{"compound": "PbTiO₃", "space_group": "R3m, no. 160", "system": "same cell size and shape as PbHfO₃", "method": "r2SCAN", "lowest optical phonon frequency at Γ (imaginary shown as negative) [cm-1]": 67.66, "mean high-frequency relative permittivity": 5.797, "n_avg (long-wavelength limit, mean over directions)": 2.408, "extraordinary minus ordinary refractive index": -0.312, "experiment": "unstrained PbTiO3 (P4mm): electronic permittivity 6.25, refractive index 2.668 (ceramic, at 633 nm, 300 K, ellipsometry)"}
{"compound": "Sc₂ZrNbO", "space_group": "P4/mmm, no. 123", "method": "r2SCAN", "electric field gradient Vzz at Sc [×10²¹ V/m²]": -1.68, "Sc quadrupolar asymmetry parameter ηQ": 0.93, "magnitude of CQ(Sc) [MHz]": 8.91, "highest NQR transition frequency for Sc [MHz]": 1.73, "electric field gradient Vzz at Zr [×10²¹ V/m²]": -1.28, "Zr quadrupolar asymmetry parameter ηQ": 0.00}
{"compound": "Dy₂Rh₃Si₅", "space_group": "C2/c, no. 15", "method": "r2SCAN", "mean Dy Bader volume [Å^3]": 15.6, "mean Rh Bader volume [Å^3]": 19.6, "mean Si Bader volume [Å^3]": 14.4}
{"compound": "Rb3Cr(OH)6", "space_group": "R-3c", "method": "r²SCAN+U shifted to the HSE06 gap", "direct optical absorption onset E_onset at 1 μm⁻¹ [eV]": 5.36, "calculated absorption onset relative to the band gap [eV]": 0.95, "direct optical absorption onset E_onset at 10 μm⁻¹ [eV]": 6.04, "α_dir(589 nm) [per μm]": 0.00, "theoretical maximum power conversion efficiency of a 0.5 μm thick solar cell from direct absorption [%]": 0.0}
{"compound": "Ba₂Ni₇P₄", "space_group": "Pmn2₁, no. 31", "method": "r2SCAN", "mean Ba Bader volume [Å^3]": 23.7, "mean Ni Bader volume [Å^3]": 12.5, "mean P Bader volume [Å^3]": 17.0}
{"compound": "(310)-oriented AgTaO(SeO₃)₂ surface", "space_group": "Cmcm, no. 63", "system": "terminated by OSe (out of O₂Se), with 2 O, half a plane of Ag, Se, 2 O, O (out of O₂Se) and Ta₂O₂ beneath, from the bulk band edges", "method": "r²SCAN+rVV10", "valence band maximum below the vacuum level [eV]": 5.46}
{"compound": "CaGa2(SeO3)4", "space_group": "P-1", "method": "r2SCAN", "enthalpy of formation [eV atom⁻¹]": -1.47}
{"compound": "hexagonal ZrO", "method": "r2SCAN", "compression modulus [GPa]": 211}
{"compound": "BeAg₂SnTeS₃", "space_group": "P1, no. 1", "method": "r²SCANh", "remark": "doubtful: it includes the strain energy of another functional's geometry", "alloy formation enthalpy from the I-4 parent compounds BeAg₂SnS₄ and BeAg₂SnTe₄ [meV/atom]": 22.24}
{"compound": "CaBi2Ta2O9", "space_group": "Cmc21", "system": "Ti on Ta's site", "method": "r²SCAN with HSE06 band edges", "remark": "further charges may be stable", "number of unpaired electrons (q = +1)": 0.00, "number of unpaired electrons (q = -1)": 0.00, "number of unpaired electrons (q = -2)": 1}
{"compound": "Fe5Ge", "space_group": "P-3m1", "method": "PET-OMat-S (machine-learned potential)", "enthalpy of formation [eV atom⁻¹]": -0.07}
{"compound": "CaNd₂Te₄", "space_group": "I-42d, no. 122", "method": "r²SCAN+rVV10", "remark": "4f moments left out", "magnetic moment per atom [μB/atom]": 0.00}
{"compound": "TlAgSO₄", "space_group": "P6₃, no. 173", "method": "r2SCAN", "minimum sulfur–oxygen bond distance d_min [Å]": 1.48, "minimum silver–oxygen bond distance d_min [Å]": 2.30, "minimum thallium–oxygen bond distance d_min [Å]": 2.93}
{"compound": "La₂Ni₄Ga₃", "space_group": "Cmce, no. 64", "method": "r2SCAN", "real part of the dielectric function at 633 nm": -1.3, "optical dielectric constant (imaginary part, 633 nm)": 22}
{"compound": "half-Heusler YPtSb", "system": "evaluated at temperature T = 300 K", "method": "r2SCAN", "phonon frequency below which 50% of the heat is carried for a grain size of 100 nm [cm-1]": 62, "phonon frequency below which 90% of the heat is carried for a grain size of 100 nm [cm-1]": 173}
{"compound": "YTiTaO₆", "space_group": "P2₁/c, no. 14", "method": "r2SCAN", "hydrostatic pressure coefficient of the energy gap [meV/GPa]": -0.3, "calculated change in band gap per unit volumetric strain [eV]": 0.06, "calculated dE_g^dir/d ln V [eV]": 0.06, "inverse volume compressibility [GPa]": 165}